P6_3/mmc Ru (10-11) deposited on I4_1/amd HfSiO4 (110) / r2SCAN+rVV10 (remark: this method failed a lab check: work of separation) / work of separation: 1.43 J/m²
Hf4BN3 (Pm-3m) / LAK / energy of formation: -1.61 eV/atom
GaTlF6 (R-3, no. 148) / BLYP / energy of formation: -2.21 eV/atom
PbTiO3/SrSnO3 heterojunction, pseudomorphic on Ba0.5Ca0.5Hf0.5Ti0.5O3(001) / a dielectric-dependent hybrid with spin–orbit coupling / hole barrier from the first layer into the second: 1.79 eV / computed first layer's gap: 2.36 eV / computed second layer's gap: 4.50 eV
PdLi2TeO6 (R3, no. 146), As-for-Te substitution, 1 in every 4 substituted / r²SCAN / computed widest gap near the Fermi level: 2.074 eV / computed gap between filled and empty levels: 0.000 eV
ZnTiMoP3O12 (R3c, no. 161) / r2SCAN+U / field gradient Vzz (Zn): -1.97 ×10²¹ V/m² / field gradient's asymmetry (Zn): 0.00 / quadrupole coupling size (Zn): 5.80 MHz / highest NQR line (Zn): 1.74 MHz / field gradient Vzz (Ti): 0.184 ×10²¹ V/m² / field gradient's asymmetry (Ti): 0.00
RuMn3 (Cmcm, no. 63) / r²SCAN / states at the Fermi level per eV per atom of its element (Mn 3d): 0.40 / states at the Fermi level per eV per atom of its element (Ru 4d): 0.62
Hf4AuGeC2 (P-6m2) / GGA-PBEsol / lowest optical phonon at the zone centre (negative if imaginary): 45.95 cm⁻¹ / resistivity from phonons at 300 K (in the basal plane): 23.11 μΩ cm / resistivity from phonons at 300 K (along c): 99.76 μΩ cm / electron-phonon coupling constant λ: 0.374 / electrons' mean free path at 300 K: 6.440 nm
Co2ErB2 (I4/mmm, no. 139) / r²SCAN / resistivity rise at 300 K: 0.43 % per K / resistivity at 77 K: 1.3 μΩ cm / resistivity of 8nm wire along best of three axes at 300 K: 21 μΩ cm / current weighted mean free path at 300 K: 12 nm / Drude lifetime at 300 K: 19 fs / electronic thermal conductivity by Wiedemann Franz at 300 K: 59 W/(m K)
CdCN2 (R-3m, no. 166) / r2SCAN+U, scaled to measurement / energy of Mn²⁺'s emission from r2SCAN+U: 1.72 eV
P6_3/mmc MoSe2 (0001)/I-42d CuBS2 (110) heterojunction / r2SCAN+rVV10 with HSE06 band edges / valence offset (film less substrate): 0.82 eV / conduction offset (film less substrate): -0.51 eV
TiP-type ZrAs (P6_3/mmc, no. 194) / r²SCAN / absorption of a small sphere in water (400 to 700 nm): 17 μm²/μm³ / absorption of a small sphere in water (700 to 1350 nm): 5.6 μm²/μm³
GaPu3S6 (Cmc21) / r²SCAN / electrons per atom (filled shells, Ga 4s): 0.9 / band centre from the valence band top (filled shells, Ga 4s): -8.44 eV / electrons per atom (filled shells, Ga 4p): 1.6 / electrons per atom (filled shells, Pu 6d): 1.9 / electrons per atom (filled shells, Pu 5f): 5.3 / band centre from the valence band top (filled shells, Pu 5f): -0.79 eV
BiGeSbO6 (P312, no. 149) / r²SCAN / refractive indices for light polarised (across c): 2.153 / refractive indices for light polarised (along c): 2.152
GaCo5La12 (C2/m, no. 12) / r²SCAN / largest spin moment within a sphere: 1.53 μB
L12 ScGa3 (Pm-3m) / r²SCAN / volume: 16.9 Å³/atom; vs experiment: volume = 17.17 Å³/atom (diffraction)